Simulation summary

We ran N12 on Mg2SnPb2Se5 (I4mm) and found that its volume per atom is 25.6 Å³ per atom.

We ran r2SCAN meta-GGA on Sr3Zn2 (P4/mbm) and found that its unscreened Drude plasma energy is 2.75 eV, its lowest volume plasmon energy Ep is 9.49 eV, its Q_LSP (−ε′/ε″) at 633 nm is 1.3, its absorptance averaged over the solar spectrum in the opaque limit is 31 % and its light transmittance τv of a 10 nm layer is 51 %.

When FeAgRbCl5 (C2/c) is calculated with r2SCAN+U+rVV10, the E above hull is 36 meV/atom and the calculated density is 3.12 g/cm^3.

In experiments on unstrained In3Ni2 (P-3m1), the volume is 17.65 Å³/atom (diffraction). We ran r2SCAN meta-GGA on In3Ni2 (P-3m1) (uniaxially strained by +1.5% along [11-20]) and found that its volume per atom is 17.8 Å³ per atom.

We ran PET-OMat-S (machine-learned potential) on Bi3Te2Se2 (C2/m) and found that its volume per atom is 34.4 Å³ per atom.

When Rb2LaYS4 (P2/m) is calculated with r2SCAN+rVV10, the E_f is -2.17 eV atom⁻¹.

When Cu5Ni6Ta (P2/m) is calculated with r2SCAN meta-GGA, the bulk resistivity times mean free path along the axis where the product is largest is 23.4 ×10⁻¹⁶ Ω m².

When Mn8Si (P2_1/m) is calculated with r2SCAN meta-GGA, the volume per atom is 13.4 Å³ per atom.

When Si(SeO3)2 (P21/c) is calculated with HSE06 hybrid DFT, the ε_inf is 3.15, the optical refractive index is 1.77, the birefringence is 0.108, the sub-bandgap reflectance is 0.078 and the electronic polarisability is 11.8 Å³ per formula unit.

We ran r2SCAN+rVV10 on the (0001) surface of Y4In3Te9 (R-3m) and found that its surface energy per unit area is 0.14 J/m².

We ran r2SCAN meta-GGA on InY7 (Fm-3m) and found that its perceptual lightness L* is 79, its redness (a*) is 2, its CIELAB b* is 8 and its CIELAB chroma is 9.

We ran r2SCAN meta-GGA on Eu2Ir2GeC (Immm) and found that its electronic DOS at the Fermi energy is 0.59 per eV per atom.